Computed values

## Zr2CoNi [P21/m], (010) surface, 8.0 Å film
LDA results
computed Eg: 0.00 eV

## tetragonal AsCu2PZr8 [P4/m]
AM05 results
computed Eg: 0.00 eV

## monoclinic BaS2 [C2/c]
HSE results
computed Eg: 2.72 eV
expt.: BaS2 (C2/c): band gap = 2.72 eV (nanostructure, diffuse reflectance)

## monoclinic C7H5NSSe [P21/c]
HSE results
computed Eg: 3.24 eV

## MgRh2NiC [P4/mmm], -0.8% biaxial strain in the (110) plane
GGA-PBEsol results
computed Eg: 0.00 eV

## rhombohedral CdIn4P4S [R3m]
HSE results
computed Eg: 1.25 eV

## AgNpO2(SeO3) [P-1]
HSE results
computed Eg: 3.83 eV

## K2Bi2PaS6 [C2/m]
HSE results
computed Eg: 2.05 eV

## Sm3IrO7 [Pm]
HSE results
remark: 4f levels left out
computed Eg: 1.54 eV

## C15 Laves phase GdRu2 [Fd-3m]
r²SCAN results
computed Eg: 0.00 eV

## monoclinic PdPtSn2Zr2 [Pm]
HSE results
computed Eg: 0.87 eV

## monoclinic AgSSeY [P21]
GGA-PBEsol results
computed Eg: 0.99 eV

## rhombohedral BiEr2Te [R-3m], cell parameters taken from Y2BiTe
HSE results
computed Eg: 0.00 eV

## monoclinic ClO3ScSe [P21/m]
MVS results
computed Eg: 4.66 eV

## rhombohedral N2Y3 [R-3m]
r²SCAN+D4 results
computed Eg: 0.00 eV

## cubic MgNi4Zr [F-43m]
PBEsol+DMFT results
computed Eg: 0.00 eV

## triclinic C10H28N32O8 [P-1]
HSE results
computed Eg: 3.45 eV

## hexagonal Co2GeMn2Si [P-6m2], (11-20) surface plane, slab thickness = 4.0 Å
PBEsol+DMFT results
computed Eg: 0.00 eV

## W(BO3)2 [C2/m]
HSE results
computed Eg: 2.97 eV

## trigonal BaCa2Mg6Sb6 [P-31m]
revM06 results
computed Eg: 2.70 eV

## monoclinic CoMnO4 [C2/c]
r²SCAN+U results
computed Eg: 1.61 eV

## orthorhombic CuGeMgO4 [Imma]
r²SCAN+U results
computed Eg: 2.20 eV

## monoclinic Ag2AlCu5 [C2/m]
r²SCAN results
computed Eg: 0.00 eV

## rhombohedral B2CaO6Zr [R-3c]
r²SCAN+rVV10 results
computed Eg: 5.09 eV